Simulation summary

formula & space group & system & theory & remark & result & expt. \\
\hline
orthorhombic Ca$_2$PO$_3$N & Pnma, #62 & (100) facet, terminated by CaN over half a plane of O, P and Ca, from the bulk band edges & DFT-HSE06 & - & surface electron affinity (EA) 0.39 eV & - \\
gibbsite Al(OH)3 & P21/c & - & DFT-HSE06 & - & calculated min. direct gap 7.32 eV; calculated band gap including spin-orbit coupling 7.32 eV & - \\
C13H19F2NO5 & P-1 & - & r2SCAN+rVV10 & - & mean Bader basin volume V$_{Bader}$ of C 7.8 Å3; mean Bader basin volume V$_{Bader}$ of H 6.1 Å3; mean Bader basin volume V$_{Bader}$ of O 16.6 Å3; mean Bader basin volume V$_{Bader}$ of N 14.6 Å3; mean Bader basin volume V$_{Bader}$ of F 14.7 Å3 & - \\
monoclinic CoFeAs$_2$ & Cm, #8 & - & DFT-r2SCAN & - & compression modulus 59 GPa & - \\
4H-SiC & P6$_3$mc, #186 & $\mathrm{O_{i}}$-$\mathrm{P_{C}}$ complex & DFT-HSE06 & - & metastable acceptor ionization energy (0/-) 0.89 eV; metastable charge-state transition level (0/-) under the CBM 2.25 eV & - \\
trigonal MnZn$_3$O$_4$ & P3m1, #156 & - & r2SCAN+U & - & magnetisation with non-collinear order allowed 0.00 T; net magnetic moment per magnetic atom with unconstrained spin directions 0.00 μB & - \\
monoclinic Ga$_4$SrO$_7$ & C2/c, #15 & +1.6% uniaxial strain along [001] & DFT-HSE06 & - & distance from oxygen to the furthest atom in its first coordination sphere 1.892 Å; mean lateral strain ε$_{lat}$ -0.435 % & - \\
GaO$_2$H(100) on top of CsO(010) & - & - & r2SCAN+rVV10 & - & work of separation W$_{sep}$ 0.36 J/m²; shortest nearest-neighbor distance across the interface 2.97 Å; dipole-induced potential shift at the interface 1.23 eV & - \\
rhombohedral IrY$_3$O$_6$ & R$\bar{3}$, #148 & $\mathrm{Mg_{Y}}$ defect & r2SCAN with HSE06 band edges & further charges may be stable & acceptor ionization energy (0/-) 0.96 eV; charge-state transition level (0/-) under the CBM 2.89 eV & - \\
rhombohedral InSc$_2$S & R3m, #160 & (11$\bar{2}$0) facet, 7.0 Å film & rev-vdW-DF2 & - & calculated E$_g$ 0.00 eV & - \\
K3HSe2O8 & C2/c & - & DFT-r2SCAN & - & calculated min. direct gap 4.65 eV & - \\
orthorhombic Ir$_3$MnV$_2$ & Cmmm, #65 & - & DFT-r2SCAN & - & mean atoms-in-molecules (AIM) charge on V 1.25 e; mean atoms-in-molecules (AIM) charge on Mn 0.78 e; mean atoms-in-molecules (AIM) charge on Ir -1.09 e & - \\
Ag2BiSbSe4 & Imma & - & DFT-r2SCAN & - & closest Ag–Se contact distance 2.85 Å; closest Sb–Se contact distance 2.91 Å; closest Bi–Se contact distance 2.95 Å & - \\
Nb12In3Sn & Pmmm & - & DFT-r2SCAN & - & mean Bader basin volume V$_{Bader}$ of Nb 17.9 Å3; mean Bader basin volume V$_{Bader}$ of In 20.7 Å3; mean Bader basin volume V$_{Bader}$ of Sn 22.3 Å3 & - \\
triclinic SnVSe$_4$ & P$\bar{1}$, #2 & - & rVV10 & doubtful: it relaxed to a cell whose proportions differ from the given one's by over 8% & net spin moment 0.13 μB per atom & - \\
tetragonal Fe$_8$Si & I4/mmm, #139 & - & DFT-r2SCAN & - & elongation of the crystal's equilibrium form 1.05; flatness of the equilibrium crystal shape 1; Wulff area ratio A$_{hkl}$/A$_{total}$ for the dominant form 28 %; surface energy weighted by Wulff facet area fractions 2.33 J/m²; E$_f$ of a 5 nm nanoparticle 0.175 eV per atom; Wadell sphericity of the Wulff polyhedron 0.97 & - \\
CuNb3O8 & P21/c & - & revTPSS & - & a-axis length 7.516 Å; b 5.062 Å; lattice constant c 15.315 Å; β 107.55 degrees & a = 7.536 Å (powder X-ray diffraction, on the paper's own axes) \\
trigonal PdGe$_4$ & P3$_1$21, #152 & - & DFT-PBEsol & - & formation energy per atom -0.11 eV per atom & - \\
WSi$_2$ on a Si(111) substrate, with Pt segregation & - & - & r2SCAN with HSE06 band edges & this method failed its lab check & electron Schottky barrier 0.79 eV; hole Schottky barrier 0.33 eV & - \\
KNpSn2Cl8 & P-1 & - & r2SCAN+rVV10 & - & E$_{hull}$ 78 meV/atom; E$_{coh}$ 3.71 eV per atom; ρ$_{calc}$ 3.61 g/cm^3; formation enthalpy with spin-orbit coupling -1.751 eV per atom & - \\
rhombohedral AuPd$_2$NiBa$_6$ & R3, #146 & - & DFT-r2SCAN & - & ρλ figure of merit along the worst transport axis 44.2 ×10⁻¹⁶ Ω m² & - \\
orthorhombic CdSr$_2$As$_2$ & Cmc2$_1$, #36 & - & r2SCAN with spin–orbit coupling & The undoped crystal's own electrons and holes change the coefficient by 10 μV/K or more up to 10¹⁸ per cm³ at 900 K, and the second set's often at heavier doping and lower temperature too. Those values hang on the gap, and on giving electrons and holes the same relaxation time. r2SCAN usually makes a gap too narrow. HSE06 gives these bands a gap of 1.19 eV & ratio of electrical conductivity to relaxation time at 600 K without doping 0.00021 ×10¹⁸ per Ω m s; ratio of electrical conductivity to relaxation time at 900 K without doping 0.0095 ×10¹⁸ per Ω m s & - \\
cubic SnPd$_2$Pa & Fm$\bar{3}$m, #225 & (111) facet & DFT-r2SCAN & - & E$_{surf}$ 1.33 J/m² & - \\
monoclinic URb$_3$I$_2$Cl$_6$ & C2/m, #12 & - & DFT-HSE06 & - & calculated min. direct gap 1.69 eV & - \\
Na2CaFeO4 & I-4 & - & r2SCAN+U & - & ab-plane hole mass 15 m₀ & - \\
InAl3S6 & R3 & - & DFT-HSE06 & - & formation energy per atom -1.02 eV per atom & - \\
Ru(10$\bar{1}$1) on top of Sr$_3$SiO$_5$(110) & - & - & r2SCAN+rVV10 & - & shortest nearest-neighbor distance across the interface 2.02 Å; dipole-induced potential shift at the interface 2.63 eV & - \\
C₇H₁₀AgN₃O₃ & P1̄, no. 2 & - & r2SCAN+rVV10 & - & V/N 8.9 Å^3/atom & volume 9.47 Å³/atom (298 K, diffraction) \\
Na2PdF4 & P21/c & - & DFT-r2SCAN & - & dimensionless Fröhlich hole–phonon coupling constant 10.5; ⟨ħω_LO⟩ 34 meV & - \\
monoclinic HfCs$_2$Cl$_4$Br$_2$ & C2/m, #12 & +2% biaxial strain in the (100) plane & DFT-r2SCAN & - & E$_{strained}$ − E$_{unstrained}$ 1.794 meV/atom; average in-plane stress (σ$_{xx}$ + σ$_{yy}$)/2 (tensile > 0) 0.398 GPa & - \\
MoB on an AlAs(001) substrate & - & - & r2SCAN with HSE06 band edges & this method failed its lab check & electron Schottky barrier 1.01 eV; hole Schottky barrier 0.98 eV & - \\
orthorhombic GaNiSc$_2$Si$_5$ & Amm2, #38 & - & isotropic Eliashberg theory in r2SCAN & - & superconducting transition temperature from isotropic Eliashberg theory 2.0 K & - \\